DFT results

Rb2ZrO3 (rubidium zirconate) in Cmc21 was studied in HSE06, where its computed minimum direct band gap equals 5.14 eV.
Cs10Fe2O3Se5 in P-3m1 (transition: Néel) was studied in r2SCAN+rVV10 fit to orders, mean field, where its mean-field Néel temperature T_N from energy mapping equals 1830 K.
Ag3AsI6 in P-3 was studied in r2SCAN+rVV10, where its enthalpy of formation equals -0.2 eV per atom.
Within r2SCAN+rVV10, the (101) facet of Zn2GeSe4 in I-42m is found to have a surface ionization energy (IE) calculated with a semilocal XC functional of 6.11 eV and a surface semi-local DFT electron affinity (EA) of 4.12 eV.
Within LDA, a two-dimensional (2D) nanosheet of WSSe (2L, θ = 0°, S-over-hollow registry) is found to have an interlayer binding energy of the bilayer of 0.190 J/m^2.
antifluorite potassium selenide (at a pressure of 4 GPa) was studied in PBEsol, where its computed band gap equals 2.5 eV.
GaP incorporating 5% AlP and 10^15.15 zinc atoms per cm³, grown at 1000 °C with anion share 0.55 under a hydrogen pressure of 10^−1 bar and subsequently heat-treated at 475 °C was studied in VASP (PBEsol), where its log₁₀(p/cm⁻³) equals 15.13, its log10 dopant solubility [cm^-3] equals 20.53 and its supersaturation Δμ equals -1.88 eV.
Within r2SCAN, ZrNbMo4 in P4/mmm is found to have a cell volume per atom of 17 Å^3/atom.
olivine-type LiScGeO4 was studied in r2SCAN, where its density ρ equals 3.95 g cm⁻³, its E_hull (compound itself excluded from the hull) equals 5 meV atom⁻¹ and its cohesion energy equals 5.67 eV per atom.
LuAlF6 in P312 was studied in r2SCAN, where its total magnetic moment per atom equals 0.0 Bohr magnetons per atom.
Ba4PtN2 in P2/m was studied in r2SCAN+rVV10, where its shear modulus G equals 17.4 GPa and its elastic modulus equals 45.4 GPa.
CaThBr6 in Pmma was studied in r2SCAN+rVV10, where its density ρ equals 5.38 g cm⁻³, its E_hull (compound itself excluded from the hull) equals 40 meV atom⁻¹ and its cohesion energy equals 4.25 eV per atom.
Ba2ScF7 in Immm was studied in HSE06, where its computed band gap equals 7.5 eV.
ordered Li2Se0.75S0.25 in Pm-3m was studied in PBEsol, where its cell volume per atom equals 17 Å^3/atom.
GaSeBr in R3m was studied in HSE06+D3, where its E_hull (compound itself excluded from the hull) equals 13 meV atom⁻¹.
Within r2SCAN, Gd2OSe2 in Pnma is found to have a density ρ of 7.14 g cm⁻³, an E_hull (compound itself excluded from the hull) of 0 meV atom⁻¹ and a cohesion energy of 5.93 eV per atom.
SrPdH in P4/mmm was studied in r2SCAN, where its cell volume per atom equals 18 Å^3/atom.
Within r2SCAN+rVV10, Mn3Cr4As2Te6 in R-3m is found to have a density ρ of 6.29 g cm⁻³, an E_hull (compound itself excluded from the hull) of 100 meV atom⁻¹, a cohesion energy of 3.49 eV per atom and a total density of states (TDOS) at E_F of 0.25 per eV per atom.
Within a test of r2SCAN's magnetic order (no splitting calculated), PbCu2O3 in C2/c is found to have an average altermagnetic spin splitting (HSE06) of 0.000 eV.
Within r2SCAN, SrAg2Br4 in I422 is found to have a high-frequency dielectric constant ε_∞ of 4.01.
Pb2Si in Fm-3m was studied in r2SCAN, where its density of states N(E) averaged over approximately E_F ± 0.2 eV equals 0.436 states/eV per atom and its mean Fermi velocity ⟨v_F⟩ equals 8.204 10⁵ m/s.
Within r2SCAN, averaged at 300 K, Ge4As3P5 in Cm is found to have a mean hole effective mass m_h* of 0.86 m_e.
Measurements on AgI (F-43m) find a band gap of 2.8 eV (zincblende). Within r2SCAN+rVV10, AgI in F-43m is found to have a computed minimum direct band gap of 1.74 eV.
When BPS4 (I222) is measured, the density is 1.98 g/cm³ (α, orthorhombic, experimental, not X-ray). Within r2SCAN+D4, BPS4 (boron thiophosphate) in I222 is found to have a density ρ of 2.14 g cm⁻³.
Within r2SCAN+U, CoF4 (cobalt tetrafluoride) in I41md (remark: the magnetic order is undecided) is found to have a largest local moment of 0.75 Bohr magnetons, a magnetization of 0.21 T and an energetic preference for ferromagnetism over the lowest-lying alternative ordering of 0.0 meV per magnetic atom.
The (10-10) facet of 2H-zinc(II) sulfide (6.6 Å thin film) was studied in PBE+D3 (remark: doubtful: it includes the strain energy of another functional's geometry), where its surface energy per unit area equals 0.6 J/m^2.
Within r2SCAN, an O-for-N substitution (next to 6 Al) in ordered Al0.75Ga0.25N in Pm-3m (1 in every 16 substituted) (remark: doubtful) is found to have a net magnetic moment of the simulation cell (spin only) of 0.344 Bohr magnetons and a maximum spin magnetic moment on a single atom of 0.056 Bohr magnetons.
Within PBEsol, vacancy-ordered double perovskite Cs2SnCl6 in Fm-3m (at 3 GPa) is found to have a wavenumber of the lowest-lying optical phonon at the Brillouin zone centre (negative if imaginary) of 61.81 1/cm, a mean phonon thermal conductivity κ_ph at a temperature of 300 K of 1.056 W m⁻¹ K⁻¹ and an isotropic average of the lattice thermal conductivity tensor at 300 K in the absence of isotopic disorder of 1.064 W m⁻¹ K⁻¹.
A neutral Al-on-C antisite in TiNbAlC in P-6m2 (under +0.5% of biaxial strain in the (0001) plane, 32-atom cell) was studied in PBEsol, where its density of states N(E) averaged over approximately E_F ± 0.4 eV equals 0.377 states/eV per atom.
Cs4V3F10 in C2/m was studied in r2SCAN+U, where its computed minimum direct band gap equals 2.79 eV.
Experimentally, GaAs (F-43m) has a volume of 22.59 Å³/atom (diffraction). Within Tersoff (force field), zinc-blende gallium(III) arsenide in F-43m is found to have a cell volume per atom of 23 Å^3/atom.
Sr3CaS4 in Pm-3m was studied in PBE, where its bulk modulus B equals 51 GPa.